Computed values

| crystal | space group | case | method | result | measured |
|---|---|---|---|---|---|
| Li4AuI2Cl | P2/m, no. 10 | - | r²SCAN+D3(BJ)-ATM+SOC | electron effective mass 0.28 m_e | - |
| Ag4Au5Zn | P4/mmm, no. 123 | - | r²SCAN | silver 4d occupation number per atom 9.9; occupied Ag 4d band centre relative to E_F -4.63 eV; gold 5d occupation number per atom 9.8; occupied Au 5d band centre relative to E_F -4.54 eV; zinc 3d occupation number per atom 10; occupied Zn 3d band centre relative to E_F -7.99 eV | - |
| filled skutterudite BaRu4P12 | - | - | r²SCAN | plasma frequency ω_p 1.7 eV; Fermi-surface rms of the electron group velocity 0.31 ×10⁶ m/s; ω_log 28 meV; α²F(ω)/ω-weighted RMS phonon energy 33 meV; λ⟨ω²⟩ 260 meV²; phonon energy at which the cumulative electron-phonon coupling λ(ω) reaches half its total 36 meV | - |
| Li2AcBS4 | I-42m, no. 121 | - | HSE | calculated VBM–CBM gap 2.83 eV | - |
| MgCu4Sn-type MgLuNi4 | - | - | PBEsol+DMFT | largest persistent d-electron local moment in the paramagnet 0.104 Bohr magnetons; max. instantaneous d moment 0.995 Bohr magnetons; effective mass enhancement 1.510 | - |
| P42/mnm GeO2(100) on Pmn21 Te2SO7(010) | - | - | r²SCAN+rVV10 with HSE06 band edges | hole barrier from GeO2 into Te2SO7 0.95 eV; electron barrier from Te2SO7 into GeO2 -0.13 eV | - |
| SrAu2AgZn2 | C2/m, no. 12 | - | HSE | DOS near E_F (about ±0.4 eV) 0.311 states/eV per atom | - |
| HgGa2Se2 | R-3m, no. 166 | - | r²SCAN+SOC | ratio of a-axis electrical conductivity to relaxation time at 900 K without doping 0.0012 ×10¹⁸ per Ω m s; intrinsic c-axis conductivity normalised by the relaxation time τ at 900 K 0.0030 ×10¹⁸ per Ω m s | - |
| rocksalt tantalum monocarbide | - | - | PET-MAD-S 1.6 (machine-learned potential) | mean atomic volume 11.1 A^3/atom | volume = 11.04 Å³/atom (diffraction) |
| RuIr3 | Pm-3m, no. 221 | - | r²SCAN | Bader partial charge averaged over Ru sites 0.36 e; Bader partial charge averaged over Ir sites -0.12 e | - |
| Pt2ZnAl3 | Pmc21 | - | r²SCAN | mean atomic volume 15.0 A^3/atom | - |
| AuInSn | F-43m, no. 216 | (110) slab, slab thickness = 7.0 Å | SCAN+rVV10 | DOS near E_F (about ±0.2 eV) 0.588 states/eV per atom | - |
| AgCd2GaSe2S2 | Cm | at 300 K | r²SCAN+rVV10 | κ_L ∥ a (within one 100 nm grain) 0.59 W/(m K); lattice contribution to the thermal conductivity along b within one grain of size 100 nm 1.0 W/(m K); grain-interior phonon thermal conductivity parallel to c at 100 nm grain size 0.72 W/(m K) | - |
| Al2SeSCl2 | P-1 | - | HSE12+SOC | calculated VBM–CBM gap 5.08 eV | - |
| HfSnO4 | Cmmm, no. 65 | (110) slab, top layer O, then Hf, from the bulk band edges | HSE | CBM depth below vacuum 4.84 eV | - |
| rocksalt barium monoxide | - | - | r²SCAN | electron effective mass 0.51 m_e | BaO (phase not stated): electron mass = 0.59 m_e (600 K, Hall mobility) |